First-principles data

When NpSeO5 (No. 11) is calculated with rVV10, the largest on-site spin moment is 0.800 μ_B.
We ran r²SCAN on Y2MgGe2 (No. 127) and found that its interband imaginary permittivity ε″ at 0.5 eV is 15, its interband imaginary permittivity ε″ at 0.75 eV is 19, its interband imaginary permittivity ε″ at 1 eV is 17, its interband imaginary permittivity ε″ at 1.25 eV is 14, its interband imaginary permittivity ε″ at 1.5 eV is 14 and its interband imaginary permittivity ε″ at 2 eV is 19.
When Mg6AgSn (No. 187) is calculated with r²SCAN, the average net Bader charge per Mg atom is 1.25 e, the average net Bader charge per Ag atom is -3.90 e and the average net Bader charge per Sn atom is -3.47 e.
When rutile RuO2 is calculated with PET-OMat (a learned potential that was trained on PBE), at its own relaxed structure and not DFT's, the mean atomic volume is 10.6 Å³/atom. When it is measured, the volume is 10.46 Å³/atom (diffraction).
When PbZn15Ti16O48 (No. 146) is calculated with HSEsol, the mean atomic volume is 10.1 Å³/atom.
We ran r2SCAN+U+rVV10 on KCuMnBr5 (No. 15) and found that its V_zz at the K nucleus is 1.57 ×10²¹ V/m², its electric field gradient asymmetry η at the potassium nucleus is 0.09, its K NQCC (absolute value) is 2.29 MHz, its max. NQR freq. (K) is 1.15 MHz, its V_zz at the Cu nucleus is -12.5 ×10²¹ V/m² and its electric field gradient asymmetry η at the copper nucleus is 0.01.
When Ta2Nb7 (No. 12) is calculated with r²SCAN, the computed VBM–CBM gap is 0.00 eV.
We ran r2SCAN+rVV10 on TcBr4 (No. 61) and found that its elastic modulus c44 is 6.0 GPa, its elastic modulus c55 is 13.9 GPa and its elastic modulus c66 is 9.2 GPa.
When SrCa2YSe4 (P2/m) is calculated with r2SCAN+rVV10, the number of electrons in occupied 4d states per Y atom is 2.0, the number of electrons in occupied 4p states per Se atom is 5.2 and the centroid of the occupied Se 4p PDOS (E_F = 0) is -4.48 eV.
We ran HSE06 on BaAs2O6 (No. 15) and found that its computed VBM–CBM gap is 5.00 eV.
We ran HSE06 on the phosphorus 2p3/2 core state in ordered In0.75Ga0.25P (No. 215) and found that its core-level binding energy referenced to the VBM is 127.75 eV.
When the Pnnm FeAs2(010)/Pmn2_1 Cu2MgSiS4(110) heterojunction is calculated with r2SCAN+rVV10 with HSE06 band edges, the ΔE_v (film relative to the substrate) is 0.04 eV and the ΔE_c (film relative to the substrate) is -1.74 eV.